The element lithium (Li) has an electron affinity of 0.62 eV.

What is the electron affinity of beryllium (Be)? It is zero or negative, since the atom doesn't bind an extra electron.